{"formula": "NiCu4Al2", "sg": "Cm", "xc": "HSE", "computed band gap [eV]": 0.00}
{"formula": "KLiCd3O4", "sg": "#8", "xc": "evGW@r2SCAN", "computed band gap [eV]": 2.20}
{"formula": "Cs2Rb2OAt2", "sg": "#139", "xc": "GGA-PBEsol", "computed band gap [eV]": 0.98}
{"formula": "Sr2ZnO3", "sg": "Pnma", "xc": "PBE0", "computed band gap [eV]": 5.02}
{"formula": "Cu13Ge2", "sg": "#2", "xc": "r²SCAN", "computed band gap [eV]": 0.00}
{"formula": "BeAlAsTe", "sg": "#186", "xc": "TASK", "computed band gap [eV]": 2.93}
{"formula": "Cu2HgSnSe3Te", "sg": "#8", "case": "-1.5% equibiaxial strain in (010)", "xc": "HSE", "remark": "doubtful", "computed band gap [eV]": 0.33}
{"formula": "antiperovskite Sr3SbN", "xc": "HSE", "computed band gap [eV]": 0.97, "measured": "band gap = 1.15 eV (powder, diffuse reflectance)"}